According to r2SCAN+rVV10, cubic Ca₃PCl₃ [Pm3̄m, #221] has a bulk modulus of 46 GPa. At the DFT (r2SCAN) level, orthorhombic Sr₄(CN₂)N₂ [Pnma, #62] shows an energy of formation of -0.84 eV per atom. At the DFT (r2SCAN) level, CaLaCuSeS2 [Cmcm] shows a field gradient Vzz (Ca) of -1.86 ×10²¹ V/m², a field gradient's asymmetry (Ca) of 0.24, a quadrupole coupling size (Ca) of 1.83 MHz, a highest NQR line (Ca) of 0.391 MHz, a field gradient Vzz (La) of 6.90 ×10²¹ V/m² and a field gradient's asymmetry (La) of 0.14. According to r2SCAN + spin-orbit coupling, Cu9SbAs2S12 [I-42m] (remark: The undoped crystal's own electrons and holes change the coefficient by 10 μV/K or more up to 10²⁰ per cm³ at 300 K, up to 10²⁰ at 600 K and up to 10²¹ at 900 K, and the second set's often at heavier doping and lower temperature too. Those values hang on the overlap, and on giving electrons and holes the same relaxation time. r2SCAN can close a real gap. HSE06 gives these bands a gap of 0.62 eV) has a undoped Seebeck coefficient (a, 300 K) of 12 μV/K, a undoped Seebeck coefficient (c, 300 K) of 113 μV/K, a undoped Seebeck coefficient (c, 600 K) of 136 μV/K and a undoped Seebeck coefficient (c, 900 K) of 152 μV/K. When ScAlO3 (perovskite, Pnma) is measured, the shear modulus is 140 GPa (isotropic aggregate). At the PET-OMat-S (machine-learned potential) level, ScAlO3 [R-3] shows a shear modulus (Hill average) of 101.3 GPa, a Young's modulus (Hill average) of 258.9 GPa, an elastic constant C11 of 352.3 GPa, an elastic constant C12 of 158.8 GPa, an elastic constant C13 of 105.7 GPa and an elastic constant C33 of 315.2 GPa. At the DFT (r2SCAN) level, monoclinic BaAg₃Sn₂ [C2/m, #12] shows a plasma frequency of 3.60 eV, a rms Fermi velocity of 5.02 ×10⁵ m/s, a resistivity times mean free path of 20.8 ×10⁻¹⁶ Ω m², a lowest plasma frequency of 2.45 eV, a highest plasma frequency of 4.87 eV and a resistivity times mean free path along best axis of 12.2 ×10⁻¹⁶ Ω m². At the PET-OMat-S (machine-learned potential) level, trigonal Sn₆SiC [P3m1, #156] (+1.5% isotropic strain within the (0001) plane) shows a lowest optical phonon at the zone centre (negative if imaginary) of 16.23 cm⁻¹. At the DFT (r2SCAN) level, monoclinic LiCuP₂O₆ [C2/c, #15] shows a quadrupole coupling size (Cu) of 45.5 MHz, a highest NQR line (Cu) of 24.9 MHz, a field gradient Vzz (P) of -7.57 ×10²¹ V/m² and a field gradient's asymmetry (P) of 0.49. Experimentally, TaPd3 (I4/mmm) at ambient pressure has a volume of 15.01 Å³/atom (diffraction). At the DFT (PBEsol) level, D022 TaPd₃ (at p = 10 GPa) shows a volume of 14.4 Å³ per atom. At the r2SCAN+rVV10 level, Cs2KP [P63/mmc] shows an energy above hull of 0.0 meV/atom, a cohesive energy of 1.87 eV/atom and a density of 3.44 g/cm³. According to r2SCAN+rVV10 with HSE06 band edges, Cd_Se in tetragonal Mg₂Cd₃Se₅ [I4̄m2, #119] (2c (0, 0.5, 0.25)) has an emission width at 300 K (hole capture at charge +1) of 0.35 eV. At the r2SCAN+rVV10 shifted to the HSE06 gap level, trigonal K₃H₂Cl [P3̄m1, #164] shows a refractive index at long wavelengths of 1.57, an electronic permittivity of 2.47, a refractive index at 589 nm of 1.60, a birefringence at long wavelengths of 0.002, a birefringence at 589 nm of 0.001 and a Abbe number of 25.